We ran r2SCAN with HSE06 band edges on a Si substitutional on As (Si_As) in AgSnO5As [#15] (remark: further charges may be stable) and found that its zero-phonon line (ZPL) for electron capture at q = 0 is 1.16 eV, its structural relaxation energy after a defect of charge 0 captures an electron is 0.83 eV, its avg. phonon energy (e⁻ capture at q = 0) is 55 meV, its lower bound on the HR factor for electron capture at charge 0 is 15.0 and its classical NMP barrier (e⁻ capture, initial charge state 0) is 0.03 eV.
When titanium gold carbide (Ti2AuC) [#194] is calculated with PET-OMAD-S (machine-learned potential), the volume is 13.5 Å^3/atom.
We ran r²SCAN on TiBaTeO6 [#149] (T/K = 300) and found that its cubic force at classical thermal amplitudes (% of harmonic) is 14, its 4ph percentage of the scattering rate of heat-carrying modes is 7 and its coherences' conductivity κC as a percentage of total lattice thermal conductivity is 3.
When the Ru-Pt-Zn compound RuPt2Zn [#119] is calculated with GGA-PBEsol, the lowest optical phonon frequency at Γ (imaginary shown as negative) is 129.1 1/cm, the basal-plane resistivity due to electron-phonon scattering at 300 K is 38.64 μΩ·cm, the phonon resistivity ρph parallel to c at T = 300 K is 64.86 μΩ·cm, the electron-phonon coupling constant λ is 0.367 and the electronic mean free path ℓ at 300 K is 4.436 nm.
We ran r2SCAN+U on calcium iron oxide (CaFe3O5) [#63] and found that its volume is 10.7 Å^3/atom. When it is measured, the volume is 10.62 Å³/atom (diffraction).
We ran r²SCAN on the Sc-Zn-Ga compound Sc3Zn3Ga [#44] and found that its crystal density is 5.18 g/cm3.
When a Li substitutional on Mg (Li_Mg) in magnesium ruthenium iridium germanide (MgRuIrGe) [#216] (1 out of 8) is calculated with GGA-PBEsol (remark: doubtful), the ΔE_sub is 0.24 eV.
When copper hafnium oxide (Cu4HfO4) [#4] is calculated with r²SCAN, the volume is 12.0 Å^3/atom.
When C14H12Cl6Si2 [P-1] is calculated with r2SCAN+rVV10, the single-crystal elastic constant C11 is 17.6 GPa, the single-crystal elastic constant C12 is 7.3 GPa, the single-crystal elastic constant C13 is 5.0 GPa, the single-crystal elastic constant C22 is 22.4 GPa, the single-crystal elastic constant C23 is 7.5 GPa and the single-crystal elastic constant C33 is 16.9 GPa.
We ran GGA-PBEsol on lutetium bismuth oxide (LuBiO4) [#14] (-0.5% axial strain in the [001] direction) and found that its strain energy per atom is 0.193 meV/atom and its σ (uniaxial, tension positive) is -0.949 GPa.
When cobalt nickel silicide (CoNi3Si2) [#72] is calculated with r²SCAN, the magnetic moment per atom is 0.00 μ_B/atom.
When FeYSiO5 [#15] is calculated with r²SCAN, the volume is 11.3 Å^3/atom.